First-principles data

GeO (Pca21) was studied in r2SCAN+rVV10, where its heat of formation equals -1.26 eV per atom. In the lab, GeO (phase not stated) shows a formation enthalpy of -261.9 kJ/mol (298.15 K, brown form).

Bi2Ca6NS (Fm-3m) was studied in r2SCAN+rVV10, where its real part of the dielectric function at 633 nm equals 7.4 and its imaginary part of the dielectric function at 633 nm equals 0.64.

Pd5Te6 (C2/m) was studied in r2SCAN+rVV10, where its calculated band gap equals 0.00 eV.

PdCaSeO6 (P312) was studied in DFT-r2SCAN, where its Pugh's ratio B/G equals 2.02, its longitudinal sound velocity vL equals 6.41 km s⁻¹, its speed of sound (transverse waves) equals 3.50 km s⁻¹, its mean sound speed equals 3.90 km s⁻¹, its Debye temperature TD equals 506 K and its theoretical minimum κL equals 1.4 W/(m·K).

Ru2MgSi2 (I4/mmm) was studied in DFT-r2SCAN, where its mean net atomic charge of Mg from Bader analysis equals 1.64 e, its mean net atomic charge of Ru from Bader analysis equals -1.32 e and its mean net atomic charge of Si from Bader analysis equals 0.49 e.

Within PET-MAD-S 1.6 (machine-learned potential), CsAuF6 (R-3m) (+1% biaxial strain in the (0001) plane, other dimensions held) (remark: without LO-TO splitting) is found to have a highest phonon wavenumber at q = 0 (without LO–TO splitting) of 614 cm-1. When unstrained CsAuF6 (R-3) is measured, the highest zone-centre phonon is 640 cm⁻¹ (powder, infrared absorption).

Be3Tc (P4/mmm) was studied in DFT-r2SCAN, where its mean energy for a set of vacant lattice sites equals 0.99 eV.

HgCu2SiSe4 (Pmn21) was studied in DFT-r2SCAN, where its 1D u_rms(Cu) at 0 K equals 0.054 angstrom, its 1D u_rms(Hg) at 0 K equals 0.045 angstrom, its 1D u_rms(Si) at 0 K equals 0.049 angstrom and its 1D u_rms(Se) at 0 K equals 0.043 angstrom.

VAgCs2S4 (Fddd) was studied in LAK, where its heat of formation equals -1.19 eV per atom.

Sc21KB24Sb6N6 (P-62m) was studied in DFT-PBEsol, where its heat of formation equals -1.07 eV per atom.

CrScO4 (Fddd) was studied in r2SCAN+U, where its average on-site force constant of Sc equals 161 N/m, its average on-site force constant of Cr equals 717 N/m and its average on-site force constant of O equals 229 N/m.

Within DFT-r2SCAN, Zr2SrBa2O7 (I4/mmm) (remark: has imaginary modes) is found to have an electronic part of the relative permittivity (εel) of 4.18, a n of 2.04, a birefringence magnitude of 0.017, a sub-gap reflectivity R of 0.118, a high-frequency polarizability α∞ of 23.3 Å³ per formula unit and a maximum polar-mode LO frequency ωLO of 763 cm-1.